Calculated properties

Zr2InC MAX phase | BLYP | elastic stiffness coefficient c33: 192 GPa | elastic stiffness coefficient c44: 61.4 GPa | elastic stiffness coefficient c66: 84.1 GPa
rhombohedral BaB2GeO6 in R-3 | PBEsol | elastic stiffness coefficient c33: 120.5 GPa | elastic stiffness coefficient c44: 34.32 GPa | Poisson's ratio from the Hill-averaged bulk and shear moduli: 0.318 | longitudinal acoustic velocity (polycrystalline average): 6.313 km s⁻¹ | aggregate shear-wave velocity VS: 3.264 km s⁻¹ | Debye characteristic temperature from elastic data: 479.5 K
tetragonal CeRhIn5 in P4/mmm | BLYP | elastic stiffness coefficient c33: 87.4 GPa | elastic stiffness coefficient c44: 27.5 GPa | elastic stiffness coefficient c66: 27.8 GPa [measured: C33 = 141.4 GPa (tetragonal HoCoGa5 type, single crystal, 300 K, resonant ultrasound spectroscopy), C44 = 43.4 GPa (tetragonal HoCoGa5 type, single crystal, 300 K, resonant ultrasound spectroscopy), C66 = 41.8 GPa (tetragonal HoCoGa5 type, single crystal, 300 K, resonant ultrasound spectroscopy)]
trigonal Ru5RhPt2 in P3m1 | PBEsol | elastic stiffness coefficient c33: 536.1 GPa | elastic stiffness coefficient c44: 72.12 GPa | Poisson's ratio from the Hill-averaged bulk and shear moduli: 0.331 | longitudinal acoustic velocity (polycrystalline average): 5.657 km s⁻¹ | aggregate shear-wave velocity VS: 2.843 km s⁻¹ | Debye characteristic temperature from elastic data: 395.6 K
Hf8Si in I4/mmm | r2SCAN | elastic stiffness coefficient c33: 152.8 GPa | elastic stiffness coefficient c44: 78.99 GPa | Poisson's ratio from the Hill-averaged bulk and shear moduli: 0.294 | longitudinal acoustic velocity (polycrystalline average): 3.740 km s⁻¹ | aggregate shear-wave velocity VS: 2.019 km s⁻¹ | Debye characteristic temperature from elastic data: 243.6 K
RuO2 in P42/mnm | r2SCAN | elastic stiffness coefficient c33: 575.9 GPa | elastic stiffness coefficient c44: 121.8 GPa | Poisson's ratio from the Hill-averaged bulk and shear moduli: 0.337
tetragonal YSc2SnC in P4/mmm | HSE06 | elastic stiffness coefficient c33: 217.5 GPa | elastic stiffness coefficient c44: 69.11 GPa | Poisson's ratio from the Hill-averaged bulk and shear moduli: 0.181 | longitudinal acoustic velocity (polycrystalline average): 6.391 km s⁻¹ | aggregate shear-wave velocity VS: 3.988 km s⁻¹ | Debye characteristic temperature from elastic data: 481.6 K
rhombohedral AgGeP in R3m | SOGGA | elastic stiffness coefficient c33: 272.2 GPa | elastic stiffness coefficient c44: 6.32 GPa | Poisson's ratio from the Hill-averaged bulk and shear moduli: 0.330
rock-salt LiBr in Fm-3m | revPBE | elastic stiffness coefficient c33: 33.8 GPa | elastic stiffness coefficient c44: 17.9 GPa | elastic stiffness coefficient c66: 17.9 GPa [measured: C44 = 19.3 GPa (295 K)]
zinc-blende InSb in F-43m | BLYP | elastic stiffness coefficient c33: 45.7 GPa | elastic stiffness coefficient c44: 23.3 GPa | elastic stiffness coefficient c66: 23.3 GPa [measured: C44 = 30.2 GPa (single crystal, 300 K)]
tetragonal Ta3MoV2C6 in P4mm | PBEsol | elastic stiffness coefficient c33: 728.1 GPa | elastic stiffness coefficient c44: 168.3 GPa | Poisson's ratio from the Hill-averaged bulk and shear moduli: 0.235 | longitudinal acoustic velocity (polycrystalline average): 7.483 km s⁻¹ | aggregate shear-wave velocity VS: 4.403 km s⁻¹ | Debye characteristic temperature from elastic data: 670.3 K
trigonal Cr4Zn2CO in P-3m1 | r2SCAN (remark: not the ground state; doubtful) | elastic stiffness coefficient c33: 370.0 GPa | elastic stiffness coefficient c44: 121.4 GPa | Poisson's ratio from the Hill-averaged bulk and shear moduli: 0.242 | longitudinal acoustic velocity (polycrystalline average): 7.071 km s⁻¹ | aggregate shear-wave velocity VS: 4.126 km s⁻¹ | Debye characteristic temperature from elastic data: 619.2 K
hexagonal Cs2W3O9(TeO3) in P63 | optB88-vdW | elastic stiffness coefficient c33: 54.7 GPa | elastic stiffness coefficient c44: 22.5 GPa | elastic stiffness coefficient c66: 48.9 GPa
Au2CuTiTe4 in I-42m | r2SCAN | elastic stiffness coefficient c33: 65.17 GPa | elastic stiffness coefficient c44: 6.71 GPa | Poisson's ratio from the Hill-averaged bulk and shear moduli: 0.459
NbSe3 in P21/m | rVV10 | elastic stiffness coefficient c33: 84.4 GPa | elastic stiffness coefficient c44: 27.6 GPa | elastic stiffness coefficient c66: 16.0 GPa
zinc-blende aluminum arsenide | PBE+D3 | elastic stiffness coefficient c33: 109 GPa | elastic stiffness coefficient c44: 53.2 GPa | elastic stiffness coefficient c66: 53.2 GPa [measured: C44 = 57.2 GPa (zinc blende, 300 K)]
rhombohedral bismuth ferrite in R3c | rev-vdW-DF2 | elastic stiffness coefficient c33: 141 GPa | elastic stiffness coefficient c44: 35.6 GPa | elastic stiffness coefficient c66: 44.4 GPa [measured: C44 = 40 GPa (by acoustic pump-probe spectroscopy, on a single crystal)]
iron aluminate spinel | B3LYP | elastic stiffness coefficient c33: 267 GPa | elastic stiffness coefficient c44: 126 GPa | elastic stiffness coefficient c66: 126 GPa [measured: C44 = 133.5 GPa (single crystal, MHz ultrasonics)]
goslarite (ZnSO4·7H2O) | RPBE | elastic stiffness coefficient c33: 17.6 GPa | elastic stiffness coefficient c44: 7.6 GPa | elastic stiffness coefficient c66: 13.4 GPa
rhombohedral VMo2N3 in R32 | PBEsol | elastic stiffness coefficient c33: 851.3 GPa | elastic stiffness coefficient c44: 190.2 GPa | Drude ħω_p (rms average over x, y and z): 6.101 eV | ħω_p,ab: 5.781 eV | ħω_p,c: 6.696 eV | orientationally averaged ρλ figure of merit: 7.013 10⁻¹⁶ Ω m²
kagome-staircase nickel orthovanadate | r2SCAN | elastic stiffness coefficient c33: 247 GPa | elastic stiffness coefficient c66: 70.0 GPa
hcp technetium in P63/mmc | optB88-vdW | elastic stiffness coefficient c33: 543 GPa | elastic stiffness coefficient c44: 125 GPa | elastic stiffness coefficient c66: 129 GPa
tetragonal CaLaSe2 in P4/mmm | PBEsol+D3 | elastic stiffness coefficient c33: 167.2 GPa | elastic stiffness coefficient c44: 22.09 GPa | Poisson's ratio from the Hill-averaged bulk and shear moduli: 0.270
hexagonal NaGaAsH in P63mc | PBEsol | elastic stiffness coefficient c33: 38.92 GPa | elastic stiffness coefficient c44: 19.12 GPa | Poisson's ratio from the Hill-averaged bulk and shear moduli: 0.223 | longitudinal acoustic velocity (polycrystalline average): 4.274 km s⁻¹ | aggregate shear-wave velocity VS: 2.551 km s⁻¹ | Debye characteristic temperature from elastic data: 318.3 K